[DFT-PBEsol] ordered Ba0.25Sr0.75Si2 [No. 164]: B_0 = 59 GPa
[PET-OMat-S (machine-learned potential)] MgLu2S3 [P-3m1]: B_0 = 89 GPa
[DFT-PBEsol] BaYCo4P4 [No. 123], 3 GPa: B_0 = 137 GPa
[DFT-r2SCAN] Hf4PdC3 [R-3m]: B_0 = 200 GPa
[DFT-r2SCAN] CaAu4Ge2 [No. 12]: B_0 = 86 GPa
[DFT-PBEsol] CoCuAl [I4mm]: B_0 = 175 GPa
[DFT-r2SCAN] G-phase Mn6Ni16Si7: B_0 = 180 GPa
[DFT-r2SCAN] cubic calcium metasilicate perovskite: B_0 = 244 GPa; vs expt.: bulk modulus 232 GPa (perovskite, 298 K, isothermal)
[PET-OMAD, Reuss's bound at 300 K, on a structure that the potential relaxed and DFT didn't] gallium phosphide (GaP): B_0 = 77 GPa; vs expt.: bulk modulus 89 GPa (cubic)
[r²SCAN+rVV10] Cu2GaSnTe4 [No. 121]: B_0 = 50 GPa
[DFT-r2SCAN] copper selenate (CuSeO4) [No. 11]: B_0 = 60 GPa
[r²SCAN+rVV10] Sn3Se4 [No. 12]: B_0 = 46 GPa
[DFT-r2SCAN] Ca2NiCu [No. 11]: B_0 = 43 GPa
[MACE-MPA-0 (machine-learned potential)] Ru2Co3PtAl2 [No. 47]: B_0 = 191 GPa
[r²SCAN+rVV10] alpha″-cadmium arsenide: B_0 = 56 GPa; vs expt.: Cd3As2 (tetragonal phase I, I41/acd): bulk modulus 54 GPa (300 K, high-pressure powder XRD)
[r²SCAN+U] spinel lithium molybdate: B_0 = 73 GPa
[DFT-r2SCAN] La2PdGa7 [P4mm]: B_0 = 82 GPa
[r²SCAN+rVV10] Ho2MgSn2 [No. 127]: B_0 = 70 GPa
[r²SCAN+rVV10] CuC5NH5Cl3 [No. 2]: B_0 = 25 GPa
[DFT-r2SCAN] LaFeSi [No. 129]: B_0 = 63 GPa
[DFT-r2SCAN] W2Si [No. 70]: B_0 = 300 GPa
[r²SCAN+rVV10] ordered InSe0.75S0.25 [No. 186]: B_0 = 29 GPa
[PET-OMat-S (machine-learned potential)] tetragonal diplatinum silicide: B_0 = 205 GPa
[r²SCAN+U] zinc cobaltite (ZnCo2O4) [No. 227]: B_0 = 229 GPa